Computed values

RuSi2Zr2 (Immm), +0.5% uniaxial strain along [001] by PET-OMat-S (machine-learned potential) → softest optical mode frequency at q = 0 (negative if unstable) 147.2 cm^-1
AlGaS8W2 (Cm) by DFT-r2SCAN → softest optical mode frequency at q = 0 (negative if unstable) 84.28 cm^-1
Ca2ClO3Sc (P4/nmm) by DFT-PBEsol → softest optical mode frequency at q = 0 (negative if unstable) -118.1 cm^-1, direction-averaged optical dielectric constant 3.999, mean long-wavelength refractive index 2.000, birefringence Δn (n_e − n_o) -0.003
Cu2Ge2Zr (I4/mmm) by DFT-r2SCAN → softest optical mode frequency at q = 0 (negative if unstable) 76.84 cm^-1
GaOTi6 (R-3) by MACE-MPA-0 (machine-learned potential) → softest optical mode frequency at q = 0 (negative if unstable) 95.88 cm^-1
Ta6As5P (P-62m) by MACE-MPA-0 (machine-learned potential) → softest optical mode frequency at q = 0 (negative if unstable) 88.02 cm^-1
Au2CaSr (Fm-3m) by optPBE-vdW → softest optical mode frequency at q = 0 (negative if unstable) 49.32 cm^-1
chalcopyrite AgAlTe2, at 4 GPa by DFT-r2SCAN → softest optical mode frequency at q = 0 (negative if unstable) 20.74 cm^-1, κ_l,avg (300 K) 1.233 W/m·K, phonon thermal conductivity perpendicular to the c-axis at 300 K 1.276 W/m·K, c-axis lattice thermal conductivity at 300 K 1.147 W/m·K, average lattice thermal conductivity of the isotopically pure crystal at 300 K 1.239 W/m·K
WC-type SeZr by DFT-HSE06 → softest optical mode frequency at q = 0 (negative if unstable) 238.3 cm^-1
GeSe4Sn (C2/m), +0.75% biaxial strain in the (100) plane by BEEF-vdW → softest optical mode frequency at q = 0 (negative if unstable) 64.18 cm^-1
TiPd2 (I4/mmm), +3% uniaxial strain along [100] by DFT (LDA) → softest optical mode frequency at q = 0 (negative if unstable) 141.2 cm^-1
La2O2PSbZn2 (P4mm), +3% uniaxial strain along [100], other dimensions held by DFT-r2SCAN (remark: doubtful) → softest optical mode frequency at q = 0 (negative if unstable) 34.72 cm^-1
Ga2MgN4Sn (Pmm2) by DFT-PBEsol → softest optical mode frequency at q = 0 (negative if unstable) -221.8 cm^-1
Hg3SeSnTe3 (P4/mmm) by DFT-r2SCAN → softest optical mode frequency at q = 0 (negative if unstable) -25.67 cm^-1
Se (P3121) by r2SCAN+D3(BJ) (remark: doubtful: it relaxed to a cell whose proportions differ from the given one's by over 8%) → softest optical mode frequency at q = 0 (negative if unstable) 107.0 cm^-1, κ_l,avg (300 K) 2.184 W/m·K, phonon thermal conductivity perpendicular to the c-axis at 300 K 0.923 W/m·K, c-axis lattice thermal conductivity at 300 K 4.706 W/m·K, average lattice thermal conductivity of the isotopically pure crystal at 300 K 2.225 W/m·K [expt.: thermal conductivity 2 W/(m K) (298 K), thermal conductivity 1.31 W/(m K) (gray, in the basal plane, 300 K), thermal conductivity 4.52 W/(m K) (along c, 300 K, recommended value from a compilation of measurements)]
BeAg2TiS4 (I-42m), -3% uniaxial strain along [100] by PET-OMat-S (machine-learned potential) → softest optical mode frequency at q = 0 (negative if unstable) 48.81 cm^-1
NaCuSe (Cmcm), at 6 GPa by r2SCAN+D3(BJ)-ATM → softest optical mode frequency at q = 0 (negative if unstable) 50.66 cm^-1, direction-averaged optical dielectric constant 6.750, mean long-wavelength refractive index 2.598
CdISb (P21/m) by rVV10 → softest optical mode frequency at q = 0 (negative if unstable) 10.71 cm^-1
GeTe4Zn2 (I-42m), -1.5% uniaxial strain along [100] by MACE-MPA-0+D3(BJ) (machine-learned potential) → softest optical mode frequency at q = 0 (negative if unstable) 51.25 cm^-1
C3N6Y2 (C2/m) by DFT-HSE06 → softest optical mode frequency at q = 0 (negative if unstable) 109.7 cm^-1
AlAuPd2 (P4/mmm) by SG4 → softest optical mode frequency at q = 0 (negative if unstable) 94.92 cm^-1
Co4Ni (Immm) by DFT-r2SCAN → softest optical mode frequency at q = 0 (negative if unstable) 122.3 cm^-1
MoOBr2I2 (C2/m), +1.5% biaxial strain in the (001) plane, other dimensions held by DFT (LDA) → softest optical mode frequency at q = 0 (negative if unstable) -50.32 cm^-1
SnSi7 (Cm), +1.6% biaxial strain in the (001) plane, other dimensions held by DFT-HSE06 → softest optical mode frequency at q = 0 (negative if unstable) 82.82 cm^-1
Ta2MoPd (Fm-3m) by DFT (LDA) → softest optical mode frequency at q = 0 (negative if unstable) 128.4 cm^-1
HfMo2 (Fd-3m) by DFT-PBEsol → softest optical mode frequency at q = 0 (negative if unstable) 141.4 cm^-1
Ba2LaNbO6 (I4/m), +1.6% uniaxial strain along [100] by PET-OMAD-S (machine-learned potential) → softest optical mode frequency at q = 0 (negative if unstable) -81.22 cm^-1
Ga2S5Sb2Se (C2) by SevenNet-l3i5 (machine-learned potential) → softest optical mode frequency at q = 0 (negative if unstable) 39.59 cm^-1
chalcopyrite As2SiZn, at 3 GPa by DFT-PBEsol → softest optical mode frequency at q = 0 (negative if unstable) 65.15 cm^-1, κ_l,avg (300 K) 20.91 W/m·K, phonon thermal conductivity perpendicular to the c-axis at 300 K 21.26 W/m·K, c-axis lattice thermal conductivity at 300 K 20.20 W/m·K, average lattice thermal conductivity of the isotopically pure crystal at 300 K 21.55 W/m·K [expt.: As2SiZn (I-42d) at ambient pressure: thermal conductivity 14 W/(m K) (298 K), thermal conductivity 0.14 W/(cm K) (300 K)]
CdI2-type HfSe2, +3.6% shear strain between [1-100] and [11-20] by r2SCAN+D3(BJ) → softest optical mode frequency at q = 0 (negative if unstable) 102.0 cm^-1, κ_l,avg (300 K) 8.607 W/m·K, phonon thermal conductivity perpendicular to the c-axis at 300 K 11.82 W/m·K, c-axis lattice thermal conductivity at 300 K 2.187 W/m·K, average lattice thermal conductivity of the isotopically pure crystal at 300 K 8.700 W/m·K
Ca2O7V2 (P-1), +3% uniaxial strain along [010], other dimensions held by DFT-r2SCAN → softest optical mode frequency at q = 0 (negative if unstable) 68.90 cm^-1, direction-averaged optical dielectric constant 3.717, mean long-wavelength refractive index 1.928
F6HgLiRb (P312) by DFT-PBEsol → softest optical mode frequency at q = 0 (negative if unstable) -105.2 cm^-1